Computed values

Calculations on CrPd2 [Fmmm] with SevenNet-0 (machine-learned potential) yield a formation enthalpy of 0.0 eV per atom. Calculations on KZnRhF6 [Imma] with r2SCAN yield a formation enthalpy of -2.4 eV per atom. Calculations on TaMoAu2 [Pmmm] with MACE-MPA-0 (machine-learned potential) yield a formation enthalpy of 0.1 eV per atom. Calculations on Pd7AgGa2 [I4/mmm] with r2SCAN yield a formation enthalpy of -0.3 eV per atom. Calculations on Y6Ni2Hg [Immm] with r2SCAN yield a formation enthalpy of -0.3 eV per atom. Calculations on ErRh3B2 [P6/mmm] with r2SCAN yield a formation enthalpy of -0.8 eV per atom. With HSE06+D3, we obtain for Na2BaBi2 [R-3m] a formation enthalpy of -0.7 eV per atom. With PET-OMAD-S+D3(BJ) (machine-learned potential), we obtain for Rb4HCl2Br [P2/m] a formation enthalpy of -1.6 eV per atom. Calculations on C12H15N2O4Re [P-1] with r²SCAN+rVV10 yield a formation enthalpy of -0.3 eV per atom. Calculations on GaSb with r²SCAN+rVV10 yield a formation enthalpy of -0.2 eV per atom. Experimentally, GaSb (F-43m) has a formation enthalpy of -43.9 kJ/mol, or -0.227 eV/atom (298 K). With r²SCAN+rVV10, we obtain for RbErSnTe3 [P2_1/m] a formation enthalpy of -1.2 eV per atom. With PET-OMAD-S (machine-learned potential), we obtain for Sr2Pd2SbAs [C2/m] a formation enthalpy of -0.9 eV per atom. Calculations on LiSrAl3N4 [P-1] with optB86b-vdW yield a formation enthalpy of -1.3 eV per atom. With r²SCAN+rVV10, we obtain for BiGeS4 [P-1] a formation enthalpy of -0.3 eV per atom. Calculations on Cu8Ge [I4/mmm] with r2SCAN yield a formation enthalpy of 0.0 eV per atom. With OFR2, we obtain for USb2 [P4/nmm] (remark: not the ground state; doubtful: it includes the strain energy of another functional's geometry) a formation enthalpy of -0.3 eV per atom. When it is measured, the formation enthalpy is -175.7 kJ/mol (298.15 K, National Bureau of Standards evaluation of thermochemical data). Calculations on NaSc4B4O2N [P-3m1] with r2SCAN yield a formation enthalpy of -1.8 eV per atom. Calculations on Tl3HgO4 [Pm-3m] with r2SCAN yield a formation enthalpy of -0.4 eV per atom. With optPBE-vdW, we obtain for TaTiSn2C4 [P3m1] a formation enthalpy of 0.3 eV per atom. With r2SCAN, we obtain for Pt3AgO [Pmmm] a formation enthalpy of -0.1 eV per atom. Calculations on Ni6CoCu2In6 [R-3] with PBEsol yield a formation enthalpy of 0.0 eV per atom. Calculations on Y2ScZn3 [P4/mmm] with WC (remark: doubtful: it includes the strain energy of another functional's geometry) yield a formation enthalpy of -0.4 eV per atom. Calculations on tetragonal BaWO4 with LAK yield a formation enthalpy of -3.0 eV per atom. In experiments on it, the formation enthalpy is -402 kcal/mol (298 K). With r²SCAN+rVV10, we obtain for Au2PoS [Cm] a formation enthalpy of 0.0 eV per atom.